DFT results

Mg2NbO2F3 [Pm, No. 6]
functional: DFT (r2SCAN)
calculated direct gap Eg^dir: 1.86 eV

Rb3PaV2Te6 [C2/m, No. 12]
functional: hybrid DFT (HSE06)
calculated direct gap Eg^dir: 1.90 eV

MgCuH3 [Ama2]
functional: hybrid DFT (HSE06)
calculated direct gap Eg^dir: 3.16 eV
calculated band gap including spin-orbit coupling: 2.10 eV

Cu3VO6 [P-1, No. 2]
functional: hybrid DFT (HSE06)
calculated direct gap Eg^dir: 2.35 eV
density: 5.15 g/cm^3

CaSnTe2 [P4/mmm, No. 123]
functional: r2SCAN+rVV10
calculated direct gap Eg^dir: 0.38 eV
calculated band gap including spin-orbit coupling: 0.12 eV

BaSiTeO6 [P312, No. 149]
functional: hybrid DFT (HSE06)
calculated direct gap Eg^dir: 5.55 eV

Na2MgSn2Se6 [C2/m, No. 12]
functional: hybrid DFT (HSE06)
calculated direct gap Eg^dir: 1.92 eV
calculated band gap including spin-orbit coupling: 1.60 eV
calculated SOC-corrected minimum direct gap: 1.90 eV

RuPSe [P21/c, No. 14]
functional: GW (G0W0@r2SCAN)
calculated direct gap Eg^dir: 1.22 eV
Z factor at the valence band edge: 0.76
renormalisation factor Z at the conduction-band minimum: 0.74
calculated band gap including spin-orbit coupling: 0.64 eV
calculated SOC-corrected minimum direct gap: 1.22 eV

Rb3PuCl6 [P21/c, No. 14]
functional: hybrid DFT (HSE06)
calculated direct gap Eg^dir: 3.78 eV

C18H14N2O4S [P-1, No. 2]
functional: hybrid DFT (HSE06)
calculated direct gap Eg^dir: 3.98 eV
calculated band gap including spin-orbit coupling: 3.94 eV

KTlS3 [Cmc21]
functional: r2SCAN+rVV10
calculated direct gap Eg^dir: 1.10 eV
calculated band gap including spin-orbit coupling: 0.88 eV

CdZnSe2 [Cm, No. 8]
functional: GW (G0W0@r2SCAN)
calculated direct gap Eg^dir: 2.08 eV
Z factor at the valence band edge: 0.78
renormalisation factor Z at the conduction-band minimum: 0.81
calculated band gap including spin-orbit coupling: 1.98 eV
calculated SOC-corrected minimum direct gap: 1.98 eV
measured: CdZnSe2 (alloy, F-43m): band gap 2.1 eV (experimental value quoted from Adachi's 2009 compilation)